Simulation summary

formula  space group  system  functional  remark  result  measured
VRuCoSi3  R3m  Pd substituting for Ru, 1 in 4  r²SCAN+SOC  -  density of states within about 0.4 eV of the Fermi level 0.564 states/eV per atom  -
FeAs4  C2221  -  r2SCAN  -  elastic constant (C44) 56.1 GPa; elastic constant (C55) 79.0 GPa; elastic constant (C66) 114 GPa  -
V6MnCo  Cmmm  -0.75% biaxial strain in the (010) plane  PBEsol  -  volume 11.9 Å³/atom  -
MgCd2HgSeTe3  Cm  -  PBEsol  -  longitudinal speed of sound in a polycrystal 3.176 km/s; transverse speed of sound in a polycrystal 1.491 km/s; elastic Debye temperature 156.6 K  -
Cs13Nb2In6As10  P-1  -  r²SCAN+rVV10  -  field gradient Vzz (Nb) -2.28 ×10²¹ V/m²; field gradient's asymmetry (Nb) 0.28; quadrupole coupling size (Nb) 17.7 MHz; highest NQR line (Nb) 2.92 MHz  -
C15 CaPt2(111)  -  -  r2SCAN  -  work function 3.03 eV  -
Rb2OSeCl4  Cmcm  -  r²SCAN+rVV10  -  formation energy -1.48 eV/atom  -
C6H4CrErNO6  P2_12_12_1  -  r²SCAN+rVV10  -  elastic constant (C11) 85.7 GPa; elastic constant (C12) 22.1 GPa; elastic constant (C13) 27.4 GPa; elastic constant (C22) 83.6 GPa; elastic constant (C23) 28.5 GPa; elastic constant (C33) 137 GPa  -
WIr3 in contact with InAlP2(001)  -  -  r²SCAN with HSE06 band edges  this method failed its lab check  electron barrier 1.15 eV; hole barrier 1.08 eV  -
ZnH2  Cmce  -  HSE06+D3  relaxed again to an a axis 28% shorter than its try's  highest vibration at Γ, without the longitudinal shift, in HSE06 1205 cm⁻¹; share of the strongest infrared line in the strength of all, in HSE06 47 %; strength of the strongest infrared line in HSE06 2948 km/mol per formula unit; strength per volume of all the infrared lines in HSE06 230.66 km/mol per Å³  -
Cd2Ge  Fm-3m  -  HISS  -  bulk modulus 57 GPa  -
RuPt(11-20)  R-3m  5.4 Å film  LDA  -  density of states within about 0.2 eV of the Fermi level 1.620 states/eV per atom  -
wurtzite AlN  -  vacancy-mediated Sc diffusion on the Al sublattice, 3- charge state  HSE06  -  migration barrier (within the (0 0 1) plane) 2.50 eV; top of the highest hop in which the guest moves 1.36 eV  -
ludlamite (Fe3(PO4)2·4H2O)  -  -  r²SCAN+U  -  electron density of states mass 9.0 m_e; effective density of conduction states at 300 K 6.8e+20 per cm³; distance to the next conduction band of its spin 0.05 eV; hole density of states mass 24 m_e; effective density of valence states at 300 K 3e+21 per cm³; distance to the next valence band of its spin 0.13 eV  -
SmFe4Al8  I4/mmm  -  r2SCAN  -  nearest neighbours (Fe–Fe) 2.50 Å; nearest neighbours (Fe–Al) 2.53 Å; nearest neighbours (Sm–Al) 3.01 Å  -
La3Si2O8Cl  C2/c  -  r²SCAN shifted to the HSE06 gap  -  onset of direct absorption at 1 per μm 6.98 eV; calculated onset above band gap 0.06 eV; onset of direct absorption at 10 per μm 7.16 eV; direct absorption at 589 nm 0.00 per μm; efficiency of an ideal solar cell 0.5 μm thick by direct absorption 0.0 %  -
trirutile-type MgTa2O6  -  -  HSE06  -  calculated least direct gap 4.50 eV; density 7.82 g/cm³; energy above competing phases -37 meV/atom  optical gap = 4.28 eV (at an unstated temperature, from the absorption edge in transmission, on a single crystal)
BaNd2ZnO5  I4/mcm  -  r2SCAN  -  electron Frohlich coupling 2.58; electron polaron binding 151 meV; electron polaron mass 1.3 m_e; hole Frohlich coupling 3.33; hole polaron binding 198 meV; hole polaron mass 3.1 m_e  -
Ga2S3  Imm2  positive charge carriers (holes)  r²SCAN+SOC  -  highest power factor over relaxation time (300 K) 11 ×10¹⁰ W/(m K² s); highest power factor over relaxation time (600 K) 29 ×10¹⁰ W/(m K² s); highest power factor over relaxation time (900 K) 41 ×10¹⁰ W/(m K² s)  -
Y6Ge2AsSe3  C2/m  -  r²SCAN+rVV10  -  width of hyperbolic range 0.00 eV; mean interband ε2 from 800 to 2500 nm 4.2  -
LaRhCuAl2  P4/nmm  -  r2SCAN  -  mean Bader charge (La) 1.50 e; mean Bader charge (Rh) -1.93 e; mean Bader charge (Cu) -2.00 e; mean Bader charge (Al) 1.21 e  -
CaThH4  P4/mmm  -  r2SCAN  -  field gradient Vzz (Ca) -1.14 ×10²¹ V/m²; field gradient's asymmetry (Ca) 0.00; quadrupole coupling size (Ca) 1.13 MHz; highest NQR line (Ca) 0.242 MHz; field gradient Vzz (Th) 18.3 ×10²¹ V/m²; field gradient's asymmetry (Th) 0.00  -
CdBiSb  P1  -  r²SCAN+rVV10  -  density 8.49 g/cm³; energy above competing phases 116 meV/atom; cohesive energy 2.16 eV/atom; states at Fermi level 0.37 per eV per atom  -
Rb3Ta2AsS11  Cc  -  r²SCAN+rVV10  -  nearest neighbours (S–S) 2.07 Å; nearest neighbours (Ta–S) 2.22 Å; nearest neighbours (As–S) 2.24 Å; nearest neighbours (Rb–S) 3.20 Å  -